Computed values

| compound | space group | case | expt. | method | remark | result |
|---|---|---|---|---|---|---|
| BaTiO3 | P21/m | holes | - | HSE06+SOC | - | thermopower at 600 K for a doping level of 1e+18 cm⁻³ 743 μV K⁻¹; thermopower at 600 K for a doping level of 1e+19 cm⁻³ 545 μV K⁻¹; thermopower at 600 K for a doping level of 1e+20 cm⁻³ 348 μV K⁻¹; thermopower at 600 K for a doping level of 1e+21 cm⁻³ 165 μV K⁻¹ |
| RhAg2Zn5 | I4/mmm | - | - | r2SCAN meta-GGA | - | shear modulus 45.8 GPa; E 122 GPa; Poisson ratio 0.34; ρ<sub>calc</sub> 9.24 g/cm³; modulus of hydrostatic compression 125 GPa; universal anisotropy index A^U 1.6 |
| monoclinic FeZnF<sub>5</sub> | P2<sub>1</sub>/c, No. 14 | - | - | r2SCAN+U | - | elastic stiffness C11 48.3 GPa; elastic stiffness C12 23.2 GPa; elastic stiffness C13 -3.5 GPa; elastic stiffness C22 91.2 GPa; elastic stiffness C23 7.3 GPa; elastic stiffness C33 88.8 GPa |
| monoclinic Pb<sub>2</sub>CaTe<sub>3</sub> | C2/c, No. 15 | - | - | r2SCAN meta-GGA | - | enthalpy of formation -0.97 eV atom⁻¹ |
| trigonal Bi<sub>2</sub>Tl<sub>3</sub>Cl<sub>6</sub>F<sub>3</sub> | P321, No. 150 | - | - | r2SCAN+rVV10 | - | enthalpy of formation -1.59 eV atom⁻¹ |
| rhombohedral Rh<sub>5</sub>Mg | R32, No. 155 | under 3 GPa | - | r2SCAN meta-GGA | - | wavenumber of the lowest-lying optical phonon at the Brillouin zone centre (negative if imaginary) 108.5 cm-1 |
| Fm-3m NaBr(100) on P3121 Te(10-10) | - | - | - | r2SCAN+rVV10 with HSE06 band edges | - | valence-band offset (NaBr minus Te) -2.25 eV; conduction-band offset (NaBr minus Te) 2.67 eV |
| tetragonal Nb<sub>2</sub>Ti<sub>2</sub>N<sub>3</sub> | I4/mmm, No. 139 | - | - | HSE06 hybrid DFT | without LO-TO splitting | ω<sub>max</sub>(Γ) 618 cm-1 |
| cubic In<sub>2</sub>O<sub>3</sub>(110) deposited on cubic BeTe(110) | - | - | - | r2SCAN+rVV10 with HSE06 band edges | - | valence-band offset (In<sub>2</sub>O<sub>3</sub> minus BeTe) -2.95 eV; conduction-band offset (In<sub>2</sub>O<sub>3</sub> minus BeTe) -2.73 eV |
| tetragonal Au<sub>4</sub>SiP<sub>8</sub> | I4<sub>1</sub>/a, No. 88 | - | - | r2SCAN meta-GGA | - | conduction-band effective mass parallel to the ab plane 0.35 m_e; electron mass parallel to the c-axis 0.38 m_e |
| hexagonal Ta<sub>4</sub>ScS<sub>8</sub> | P6<sub>3</sub>/mmc, No. 194 | - | - | r2SCAN meta-GGA | - | ρλ along the worst axis 91.1 ×10⁻¹⁶ Ω m² |
| HfPd3Au2 | Cmmm | - | - | r2SCAN meta-GGA | - | EFG V<sub>zz</sub> (Hf) 5.73 ×10²¹ V/m²; modulus of the hafnium nuclear quadrupole coupling e²Qq/h 467 MHz; highest-frequency Hf NQR line 99.9 MHz |
| monoclinic AlBa<sub>2</sub>S<sub>4</sub> | P2<sub>1</sub>/m, No. 11 | - | - | r2SCAN+rVV10 | - | B<sub>0</sub> 37 GPa |
| orthorhombic SnCsCl<sub>3</sub> | Pnma, No. 62 | - | SnCsCl3 (Pm-3m): volume = 33.35 Å³/atom (diffraction) | DFT (PBEsol) | - | mean atomic volume 31.0 Å³/atom |
| tetragonal AlInP<sub>2</sub>(001) [zincblende (100)] covered by cubic NaCl(100) | - | - | - | r2SCAN+rVV10 | - | separation work 0.527 J m-2; shortest distance across the interface 2.94 Å; interfacial dipole shift -1.29 eV |
| tetragonal Au<sub>2</sub>HgF<sub>8</sub> | P4/mcc, No. 124 | 300 K | - | r2SCAN meta-GGA | - | a-axis phonon thermal conductivity κ<sub>ph</sub> 0.90 W/mK; κ<sub>L</sub> along b 0.90 W/mK; phonon thermal conductivity parallel to c 1.3 W/mK |
| orthorhombic CdPbAgO<sub>4</sub> | Imma, No. 74 | - | - | r2SCAN meta-GGA | - | total magnetic moment per atom 0.00 μB per atom |
| MnNbOF5·4H2O | P21 | - | - | r2SCAN+U+rVV10 | - | average Bader volume of Mn 10.1 Å^3; average Bader volume of Nb 9.0 Å^3; average Bader volume of O 17.5 Å^3; average Bader volume of H 1.9 Å^3; average Bader volume of F 15.4 Å^3 |
| orthorhombic SnSc<sub>5</sub> | Cmmm, No. 65 | - | - | r2SCAN meta-GGA | - | elastic stiffness C11 97.6 GPa; elastic stiffness C12 48.8 GPa; elastic stiffness C13 49.7 GPa; elastic stiffness C22 101 GPa; elastic stiffness C23 46.8 GPa; elastic stiffness C33 93.2 GPa |
| tetragonal Ir<sub>2</sub>BaAs<sub>2</sub> | I4/mmm, No. 139 | - | - | MACE-MPA-0 (machine-learned potential) | - | mean atomic volume 22.1 Å³/atom |
| MoCoGa | I4mm | - | - | r2SCAN meta-GGA | - | enthalpy of formation -0.06 eV atom⁻¹ |
| Hg2STe | I-42d | - | - | DFT (PBEsol) | - | wavenumber of the lowest-lying optical phonon at the Brillouin zone centre (negative if imaginary) 20.87 cm-1 |
| cubic TaMgF<sub>6</sub> | Fm-3m, No. 225 | - | - | PET-OMat-S (machine-learned potential) | - | G<sub>H</sub> 23.92 GPa; E<sub>VRH</sub> 64.93 GPa; elastic stiffness c11 182.1 GPa; elastic stiffness c12 22.54 GPa; elastic stiffness c44 7.35 GPa; VRH Poisson's ratio 0.357 |
| tetragonal Ag<sub>7</sub>MgBa<sub>2</sub> | P-4m2, No. 115 | neutral Mg-on-Ba antisite, supercell of 30 atoms | - | HSE06 hybrid DFT | - | electronic density of states near the Fermi level (within about 0.4 eV) 0.336 states/eV per atom |
| orthorhombic CuTiGe | Pnma, No. 62 | - | - | r2SCAN meta-GGA | without LO-TO splitting | ω<sub>max</sub>(Γ) 288 cm-1 |
| diaspore-type GaO<sub>2</sub>H | - | - | - | r2SCAN meta-GGA | - | electron Fröhlich coupling constant 1.38; stabilisation energy of the electron polaron 117 meV; electron polaron effective mass 0.41 m_e; Fröhlich α (holes) 5.08; hole polaron stabilization energy 455 meV; effective mass of the hole polaron 17 m_e |
| orthorhombic ZnCuRbSe<sub>2</sub> | Cmme, No. 67 | - | - | HLE17 | - | effective mass of electrons 0.32 m_e |
| tetragonal Pd<sub>5</sub>ZrSi | P4/mmm, No. 123 | - | - | r2SCAN meta-GGA | - | shear modulus 66.2 GPa; E 177 GPa; Poisson ratio 0.34; ρ<sub>calc</sub> 9.86 g/cm³; modulus of hydrostatic compression 183 GPa; universal anisotropy index A^U 0.26 |
| monoclinic ZrHfCa<sub>2</sub>SbP<sub>3</sub> | Pm, No. 6 | under 4 GPa | - | DFT (PBEsol) | - | electronic density of states near the Fermi level (within about 0.2 eV) 0.200 states/eV per atom |
| Cs2F6GdRb | P2_1/c, monoclinic | - | - | r2SCAN meta-GGA | - | 4f orbital population per Gd atom (occupied states) 7.1; occupied Gd 4f band centre relative to the VBM -0.65 eV; 2p orbital population per F atom (occupied states) 5.7; occupied F 2p band centre relative to the VBM -1.38 eV |
| AgAlSiSe4 | I-4 | Se vacancy | - | r2SCAN+rVV10 with HSE06 band edges | - | number of unpaired spins in charge state +2 0.00; number of unpaired spins in charge state 0 0.00; number of unpaired spins in charge state -1 1; number of unpaired spins in charge state -2 0.00 |
| Y4AsTe3 | Pm-3m | - | - | r2SCAN+rVV10 | - | total magnetic moment per atom 0.00 μB per atom |